GaN (gallium nitride), [0001] axis strained uniaxially by -2% | PBEsol (remark: without LO-TO splitting) | highest-frequency Γ mode without LO–TO splitting 695 1/cm; vs experiment: unstrained GaN (P63mc): highest zone-centre phonon = 692 cm⁻¹ (300 K, inelastic x-ray scattering)
Mg-Ru-Zn compound Mg2RuZn (Fm-3m) | r2SCAN | theoretical density 5.76 g/cm³ | energy relative to competing phases 167 meV atom⁻¹ | energy of cohesion 2.81 eV/atom | density of states at the Fermi energy 0.40 per eV per atom
LiTlO2 (lithium thallium oxide) (Pnma) | r2SCAN | cell volume per atom 12.3 A^3/atom
ZnSb2O3Cl2 (R32) | r2SCAN | high-frequency dielectric constant ε∞ 4.21
MgHg3F6 (magnesium mercury fluoride) (R32) | an optimally tuned hybrid (PBE-based) | tuned amount of Fock exchange in the short range 41.2 % | spatial spread of the Wannier orbital on which the hybrid functional is tuned 2.50 Å²
Tm-Pd-In compound TmPd4In3 (Im-3m) | PBE | theoretical density 10.43 g/cm³ | energy relative to competing phases 42 meV atom⁻¹ | density of states at the Fermi energy 0.44 per eV per atom
Mn6CuSb6 (P-62m) | r2SCAN | largest atom-resolved magnetic moment 3.91 μ_B | saturation magnetic polarisation Js 0.98 T | unsigned degree of spin polarisation at EF 4 % | energy change from FM to the most stable non-FM ordering 70 meV per magnetic atom
TiTaSi2 (titanium tantalum silicide) (Immm) | PBE | longest Si bond length in the first coordination shell 2.976 Å
Mg4AgPd3Sb4 (magnesium silver palladium antimonide) (P-43m) | PBEsol | bulk elastic modulus 83 GPa
2H-SiC (P63mc), (10-10) biaxial strain, ε = -2.25% | EDIP (force field) | min. optical phonon freq. at Γ (imag. as negative) 318.0 1/cm
Zr2C (zirconium carbide) (P-3m1) | r2SCAN | formation energy -0.69 eV/atom
Ni-In-Pb compound Ni3In2Pb (P6/mmm) | r2SCAN+rVV10 | cell volume per atom 17.2 A^3/atom
Ti2VCN2 (I4/mmm) | r2SCAN | min. optical phonon freq. at Γ (imag. as negative) 227.3 1/cm
Zr2BBr2 (R-3m) | r2SCAN+rVV10 | magnetic moment per atom 0.00 μ_B/atom
SrCuSbF (P4/nmm) | PBEsol | formation energy -1.70 eV/atom
monoclinic AgSCN | r2SCAN | static dielectric constant κ 10.8
CsCl-type PdCu | LDA | bulk elastic modulus 209 GPa
wurtzite AlN (P63mc) | PBE (remark: without LO-TO splitting) | highest-frequency Γ mode without LO–TO splitting 707 1/cm; vs experiment: AlN (F-43m): highest zone-centre phonon = 646 cm⁻¹ (film, infrared spectroscopic ellipsometry)
ceria (CeO2) (Fm-3m), +0.75% biaxial strain in the (001) plane | PBEsol | min. optical phonon freq. at Γ (imag. as negative) 271.0 1/cm
L21 HfPd2Al, pressurized to 4 GPa | LDA | mean density of states in a window of roughly ±0.2 eV centred on EF 0.576 states/eV per atom | mean Fermi velocity ⟨vF⟩ 4.635 10⁵ m/s
Li2CeN2 (P-3m1), temperature: 300 | r2SCAN | κL along the highest-κ direction at 300 K (r2SCAN, BTE) 8.38 W/m-K | average lattice thermal conductivity κL at 300 K without isotope scattering (Boltzmann transport equation, r2SCAN) 7.47 W/m-K | 4ph scattering rate Γ_4ph normalised by the total rate for heat-carrying modes at 300 K (BTE with r2SCAN force constants) 9 % | phonon mean free path at 50% cumulative lattice thermal conductivity at 300 K (BTE, r2SCAN) 31.2 nm
Li6MgCo2O7 (lithium magnesium cobalt oxide) (P-31m), non-spin-polarized | r2SCAN | theoretical density 3.32 g/cm³ | energy of cohesion 4.45 eV/atom
Rh-Ag-Cu compound RhAgCu2 (P3m1) | r2SCAN | resistivity–mean free path product in the basal plane 6.549 10⁻¹⁶ Ω m² | ρλ along the c-axis 12.79 10⁻¹⁶ Ω m²
Cr2TiO6 (chromium titanium oxide) (P42/mnm) | PBE | bulk elastic modulus 222 GPa